{"compound": "P2Pb2Sr", "space_group": "P6_3/mmc", "method": "r2SCAN+rVV10", "ρ_calc [g cm⁻³]": 5.97, "E_hull (compound itself excluded from the hull) [meV/atom]": 40, "cohesive energy per atom [eV/atom]": 3.64}
{"compound": "InN2Ta", "space_group": "P3m1", "method": "DFT-PBEsol", "remark": "without LO-TO splitting", "highest phonon wavenumber at q = 0 (without LO–TO splitting) [1/cm]": 742}
{"compound": "O3-NaScO2", "space_group": "R-3m", "method": "DFT-PBEsol", "elastic constant C33 [GPa]": 175.2, "elastic constant C44 [GPa]": 51.37, "νH": 0.223, "vL (polycrystal) [km/s]": 7.695, "transverse elastic wave velocity in the polycrystal [km/s]": 4.595, "elastic Debye temperature θD [K]": 668.3}
{"compound": "KScTe2", "space_group": "R-3m", "method": "LAK", "cell volume per atom [Å^3/atom]": 33.7}
{"compound": "LiOH·2H2O", "space_group": "Cm", "method": "r2SCAN+rVV10", "ρ_calc [g cm⁻³]": 1.55, "cohesive energy per atom [eV/atom]": 3.67}
{"compound": "Ba4CoO12Re2", "space_group": "R-3m", "method": "DFT (r2SCAN)", "ΔEf [eV/atom]": -2.47}
{"compound": "AuBrCl2Cs", "space_group": "I4/mmm", "method": "HSEsol", "net magnetization [μ_B/atom]": 0.00}
{"compound": "F4MgNa2", "space_group": "Pbam", "method": "hybrid DFT (HSE06)", "calculated lowest direct bandgap [eV]": 8.84}
{"compound": "O5Po2Rb2", "space_group": "I-4m2", "method": "r2SCAN+rVV10", "ρ_calc [g cm⁻³]": 6.17, "cohesive energy per atom [eV/atom]": 3.58}
{"compound": "Bi2CdFeO6", "space_group": "R3", "method": "DFT (r2SCAN)", "cell volume per atom [Å^3/atom]": 13.7}
{"compound": "Ni3O6Te", "space_group": "Pc", "method": "DFT (r2SCAN)", "ρ_calc [g cm⁻³]": 6.62, "E_hull (compound itself excluded from the hull) [meV/atom]": 36, "cohesive energy per atom [eV/atom]": 4.47}
{"compound": "Co2Hf", "space_group": "Fd-3m", "system": "point defect V_Hf^{×}, Hf-rich environment, 24 atoms per supercell", "method": "PET-OMat-S (machine-learned potential)", "formation energy E_f [eV]": 2.02}
{"compound": "AuCu I", "method": "MACE-MPA-0 (machine-learned potential)", "cell volume per atom [Å^3/atom]": 15.1, "lab value": "volume = 14.39 Å³/atom (diffraction)"}
{"compound": "tetragonal Ruddlesden-Popper Sr3Hf2O7", "space_group": "I4/mmm", "method": "PET-OMat-S (machine-learned potential)", "cell volume per atom [Å^3/atom]": 14.9}
{"compound": "Ba3HfS5", "space_group": "P4/mmm", "method": "r2SCAN+rVV10", "cell volume per atom [Å^3/atom]": 29.1}
{"compound": "InIBr2Cl2", "space_group": "C2/m", "method": "rev-vdW-DF2", "ρ_calc [g cm⁻³]": 4.09, "E_hull (compound itself excluded from the hull) [meV/atom]": 71}
{"compound": "Co6NbW", "space_group": "P-6m2", "method": "DFT-PBEsol", "incompressibility [GPa]": 289}
{"compound": "Ge4Rh4U3", "space_group": "Cm", "method": "DFT (r2SCAN)", "ρ_calc [g cm⁻³]": 10.73, "E_hull (compound itself excluded from the hull) [meV/atom]": 208, "cohesive energy per atom [eV/atom]": 5.40, "DOS at the Fermi level [per eV per atom]": 0.70}
{"compound": "SbBr3", "space_group": "R3c", "method": "DFT (r2SCAN)", "net magnetization [μ_B/atom]": 0.00}
{"compound": "Ti2WAl5", "space_group": "P4/mmm", "method": "PET-OMAD-S (machine-learned potential)", "cell volume per atom [Å^3/atom]": 15.4}
{"compound": "chalcopyrite Ga0.5Al0.5N", "method": "vdW-DF-cx", "calculated minimum direct band gap [eV]": 3.041}
{"compound": "PtCu4Al2", "space_group": "C2/m", "method": "DFT (r2SCAN)", "bandwidth of hyperbolic dispersion [eV]": 0.00, "chroma C*": 12, "CIELAB L*": 80, "CIELAB a*": 9, "CIELAB b*": 9, "minimum plasma frequency over polarization directions [eV]": 6.09}
{"compound": "Nd2SbTe3", "space_group": "P4mm", "method": "r2SCAN+rVV10", "ΔEf [eV/atom]": -1.47}
{"compound": "CaPd2As2", "space_group": "I4/mmm", "method": "r2SCAN+rVV10", "ρ_calc [g cm⁻³]": 7.16, "E_hull (compound itself excluded from the hull) [meV/atom]": 9, "cohesive energy per atom [eV/atom]": 4.25, "DOS at the Fermi level [per eV per atom]": 0.35}